First-principles data

BiMnSnO<sub>6</sub> [Pc] | r²SCAN+U | bulk modulus 168 GPa
rock-salt HfC | rev-vdW-DF2 | isotropic shear modulus 187 GPa | isotropic Young's modulus 449 GPa | isotropic Poisson's ratio 0.198 | elastic constant C11 534 GPa | elastic constant C12 105 GPa | elastic constant C13 105 GPa; vs measured: shear modulus 179 GPa (rock salt), Young's modulus 424 GPa (rock salt), Poisson's ratio 0.18 (298 K), C11 500 GPa, C12 114 GPa (B1 NaCl, 298 K)
Y<sub>2</sub>ScCuAl<sub>3</sub>Ge<sub>2</sub> [Amm2] | r²SCAN | reflectance (450 nm) 53 % | reflectance (550 nm) 52 % | reflectance (633 nm) 56 % | reflectance (650 nm) 57 %
Fe<sub>4</sub>ZnGaC<sub>2</sub> [P-6m2] | r²SCAN | field gradient Vzz (Zn) -4.50 ×10²¹ V/m² | field gradient's asymmetry (Zn) 0.00 | quadrupole coupling size (Zn) 13.3 MHz | highest NQR line (Zn) 3.98 MHz | field gradient Vzz (Ga) -10.2 ×10²¹ V/m² | field gradient's asymmetry (Ga) 0.00
amorphous Ge<sub>44</sub>Se<sub>38</sub>Te<sub>18</sub> | r²SCAN+rVV10 (remark: a learned potential made the glass) | harmonic heat capacity (500 K) 0.289 J/(g K) | harmonic heat capacity (600 K) 0.290 J/(g K)
Ba<sub>2</sub>SrCaSe<sub>4</sub>(20-1) slab [P2/m], a half-occupied layer of Ba termination above Se | r²SCAN+rVV10 | outer atoms move out from slab middle (Ba) -0.04 Å
BaAgGa<sub>3</sub> [I4mm], +2.25% shear strain between [001] and [100] | r²SCAN | mean distance to the nearest neighbour 2.825 Å | shortest distance from Ga to its first shell of neighbours 2.663 Å | longest distance from Ga to its first shell of neighbours 2.717 Å
Li<sub>4</sub>Ga<sub>3</sub>Si<sub>3</sub>O<sub>12</sub>Br [P-43n] | r²SCAN shifted to the HSE06 gap | onset of direct absorption at 10 per μm 7.14 eV | direct absorption at 589 nm 0.00 per μm | efficiency of an ideal solar cell 0.5 μm thick by direct absorption 0.0 %
HfNb<sub>2</sub>C<sub>3</sub> [Immm] | r²SCAN | plasma frequency 6.08 eV | rms Fermi velocity 7.61 ×10⁵ m/s | resistivity times mean free path 10.4 ×10⁻¹⁶ Ω m² | lowest plasma frequency 5.34 eV | highest plasma frequency 6.64 eV | resistivity times mean free path along best axis 8.82 ×10⁻¹⁶ Ω m²
Y<sub>3</sub>RhIrPtZn<sub>3</sub> [P-6] | r²SCAN | states at the Fermi level 0.56 per eV per atom
La<sub>5</sub>IrGe<sub>2</sub>N [Cmc2<sub>1</sub>] | r²SCAN | net spin moment (with spin-orbit coupling) 0.58 μB per formula unit
SrTb<sub>2</sub>O<sub>4</sub> [Pnma], at 600 K | r²SCAN | median free path (heat carriers) 11 nm | median speed (heat carriers) 2.6 km/s | median lifetime (heat carriers) 3.6 ps
CaB<sub>2</sub>F<sub>8</sub> [P-3m1] | r²SCAN+rVV10 | energy of formation -3.44 eV/atom
PdNi<sub>2</sub>Se<sub>2</sub> [C2/m], neutral vacant Ni site (Va<sub>Ni</sub>), 40-atom cell, from the pure elements | GGA-PBEsol | defect formation energy 0.59 eV
cubic double perovskite Sr<sub>2</sub>AlNbO<sub>6</sub>, +0.75% biaxial strain in the (111) plane | PET-OMat-S (machine-learned potential) | volume 12.4 Å³/atom
Sc<sub>4</sub>CoAu [C2/c] | r²SCAN | reflectance (450 nm) 43 % | reflectance (550 nm) 48 % | reflectance (633 nm) 50 % | reflectance (650 nm) 50 %